DFT results

Compound & Space group & System & Functional & Remark & Result & lab value \\
\hline
tetragonal Pd4VTi5 & #123 & - & r2SCAN & - & mean Ti Bader volume 11.1 Å^3; mean V Bader volume 16.6 Å^3; mean Pd Bader volume 20.5 Å^3 & - \\
orthorhombic AgMg2Sr & #63 & - & r2SCAN & - & spectral width of the indefinite-permittivity range 0.00 eV; average interband contribution to Im(ε) in the 800–2500 nm range 33 & - \\
Ruddlesden–Popper FeSr2O3F & - & V_O×, site 4f at 0.75 0.25 0.25, O-rich & r2SCAN+U & - & change in total magnetic moment 0.0 μ_B & - \\
hexagonal MnNbSi & #189 & - & PBEsol+DMFT at 600 K with a fixed double counting & - & percentage of magnetic-ion-derived states at the poorer edge of the DMFT gap E_g, reported as 0 if E_g is zero or set by a wide band 0.00 % & - \\
Hg2Ge2PAs3 & Pc & - & ωB97X & doubtful: it includes the strain energy of another functional's geometry & E_rel (reference: C2 ordering, 50% unlike pairs) 1.037 meV per atom & - \\
Y3ScZn2 & P4/mmm & - & r2SCAN & - & position of the reflectivity dip 660 nm; dip reflectance 45 % & - \\
rhombohedral PtSnHfSe6 & #146 & freestanding sheet, 2 layers & r2SCAN+D3(BJ) & - & harmonic mean of the directional hole effective masses 0.339 m_e & - \\
monoclinic BiTlCd4As4 & #10 & (001) surface & r2SCAN+rVV10 & - & γ_surf 0.51 J/m2 & - \\
Zn2GaSbO6 & R3 & at 300 K & r2SCAN & - & lattice contribution to the thermal conductivity 7.0 W/m·K; isotopically pure lattice thermal conductivity 7.0 W/m·K; phonon thermal conductivity for a grain size of 100 nm 4.3 W/m·K; phonon thermal diffusivity D_ph 2.3 mm²/s; C_V per unit volume 3.04 MJ/(m³ K); anharmonic phonon linewidth as a percentage of phonon frequency (weighted by heat capacity) 2.4 & - \\
Ta3Mo5 & Im-3m & Hf substituting for Mo (next to 8 Mo), 1 in 20 & PBEsol & - & D(E) averaged from about 0.4 eV below to about 0.4 eV above E_F 0.634 states/eV per atom & - \\
RhSn2 & Fm-3m & - & vdW-DF-cx & - & mean atomic volume 21.2 Å^3/atom & RhSn2 (I4/mcm): volume = 19.25 Å³/atom (diffraction) \\
cubic hafnium tungstate (HfW2O8) & #198 & N_O, site 12b at 0.04 0.81 0.82 & r2SCAN with HSE06 band edges & - & zero-phonon line for electron capture in charge state 0 3.31 eV; avg. phonon energy (e⁻ capture at q = 0) 69 meV; emission peak energy for radiative electron capture in charge state 0 2.34 eV & - \\
D022 Pd3V & - & - & r2SCAN & - & maximum ρλ over the transport axes 22.7 ×10⁻¹⁶ Ω m² & - \\
BaCdS2 & Pnma & electrons & HSE06 with spin–orbit coupling & - & maximum power factor divided by relaxation time at room temperature 2.3 ×10¹⁰ W/(m K² s); maximum power factor divided by relaxation time at 600 K 6.2 ×10¹⁰ W/(m K² s); maximum power factor divided by relaxation time at 900 K 12 ×10¹⁰ W/(m K² s) & - \\
trigonal Ag2F (10-10)/defect chalcopyrite ZnIn2Se4 (100) interface & - & - & r2SCAN+rVV10 & this method failed a lab check: work of separation & interface separation energy 0.895 J/m2 & - \\
cubic RhMoVTi & #216 & - & r2SCAN & - & formation enthalpy -0.44 eV atom⁻¹ & - \\
orthorhombic Al2Fe3Si4 & #63 & (023) surface, no spin & r2SCAN & - & workfunction 4.48 eV & - \\
tetragonal Al4Ti2Zr & #139 & (101) surface, 2 Al termination above Ti & r2SCAN & - & sphere-integrated magnetisation of the outermost titanium atoms 0.70 μ_B & - \\
O62.5Al25Hf12.5 glass & - & Fe_Al & HSE06 & this method missed its lab check; a learned potential made the glass & standard deviation of the site distribution of vertical levels for the +1 to 0 transition, referenced to the valence band top 0.28 eV; standard deviation of the site distribution of vertical levels for the 0 to -1 transition, referenced to the valence band top 0.13 eV; standard deviation of the site distribution of vertical levels for the -1 to 0 transition, referenced to the valence band top 0.30 eV; standard deviation of the site distribution of vertical levels for the -2 to -1 transition, referenced to the valence band top 0.39 eV & - \\
rhombohedral Cs3PS3 & #160 & V_Cs×, 28-atom cell & r2SCAN & - & total spin magnetic moment of the cell 1 μ_B; highest spin magnetic moment among all atomic sites 0.208 μ_B & - \\
triclinic NiV2P3O12 & #2 & - & r2SCAN+U & - & μ_0M 0.16 T & - \\
ordered WS1.5Te0.5 & - & freestanding sheet & GAM & doubtful & electron effective mass 0.94 m_e & - \\
orthorhombic PtMg2Ca & #62 & (100) surface, 2 Mg termination above Pt & r2SCAN & - & surface relaxation Δz of the outer Mg atoms (relative to the slab center, outward positive) -0.02 angstrom & - \\
orthorhombic ZnTaTi & #67 & - & r2SCAN & - & calculated band gap E_g 0.00 eV & - \\